[r²SCAN+U+rVV10] CuN4O10 [P2_1/m, monoclinic]: heat of formation = -0.36 eV per atom
[r²SCAN+rVV10 shifted to the HSE06 gap] AlTaS4 [P2/m]: refractive index extrapolated to infinite wavelength = 3.47, high-frequency relative permittivity = 12.0, refractive index at 589 nm = 3.51, zero-frequency electronic birefringence Δn(0) = 1.334, 589 nm birefringence = 1.278, photon energy hν at the 1 per micron onset of direct absorption = 0.73 eV
[DFT (r2SCAN)] Tb5Ge3C [P6_3/mcm, hexagonal]: average Tb Bader charge = 1.52 e, average Ge Bader charge = -1.86 e, average C Bader charge = -2.01 e
[DFT (r2SCAN)] GeCu2O4 [C2/c, monoclinic], Ag_Cu defect, 1 in 8 (remark: doubtful): computed largest E_g near the Fermi energy = 0.843 eV, computed HOMO-LUMO gap = 0.843 eV
[hybrid DFT (HSE06)] SnS2O6F2 [P2_1/c, monoclinic]: computed minimum direct band gap = 5.80 eV
[HSE06 with r²SCAN's spin-orbit shift] HfSe2/HfS3 heterobilayer: computed bandgap of HfS3 = 1.94 eV, computed bandgap of HfSe2 = 1.13 eV
[B3LYP] NbLu3O7 [Cmcm, orthorhombic], on the lattice of La3NbO7: computed lowest direct band-gap energy E_dir = 4.554 eV [experiment: unstrained NbLu3O7 (alloy, Fm-3m): band gap = 3.8 eV (absorption edge in optical transmission)]
[optPBE-vdW] Li2KP [Fm-3m, cubic]: lowest zone-center optical phonon frequency (negative if imaginary) = 158.3 1/cm
[hybrid DFT (HSE06)] ZnCd3Te4 [P-43m, cubic], Li_Zn defect: charge-state transition level (0/1-) referenced to the VBM = 0.08 eV, charge-state transition level (0/1-) under the CBM = 1.63 eV
[DFT (r2SCAN)] Pd8MnGe2 [C2/m, monoclinic]: mean atomic volume = 15.1 A^3/atom
[r²SCAN + spin-orbit coupling] Cd3O2F2 [P21/c]: valence-band spin splitting Δ_v = 0.00 meV, spin-splitting coefficient α_VB = 0.00 eV Å, spin splitting of the conduction band = 0.00 meV, conduction-band spin-splitting constant α = 0.00 eV Å
[r²SCAN+DMFT at 600 K with a fixed double counting, paramagnetic] NbWMn4 [P63mc], double counting: fixed, bands: r2scan, kelvin: 600: band gap of the paramagnetic state from DMFT = 0.0 eV, maximum persistent local magnetic moment along one axis in the paramagnetic state (DMFT) = 0.77 Bohr magnetons, largest unscreened (instantaneous) local moment along one axis within DMFT = 2.18 Bohr magnetons
[rSCAN] open-framework Si (Si24) [Cmcm, orthorhombic], +0.8% uniaxial strain along [010]: computed lowest direct band-gap energy E_dir = 0.753 eV [experiment: unstrained Si (Cmcm): smallest direct gap = 1.51 eV (single crystal, optical absorption)]
[r²SCAN+D3(BJ)] KBa2BiO5 [Immm]: electron effective mass = 0.76 m0
[DFT (r2SCAN)] AgPd9Ti2 [P4/mmm, tetragonal]: average Ti Bader charge = 1.60 e, average Pd Bader charge = -0.37 e, average Ag Bader charge = 0.10 e
[r²SCAN+rVV10] glassy SiTe3 (remark: a learned potential made the glass): density ρ = 4.73 g/cc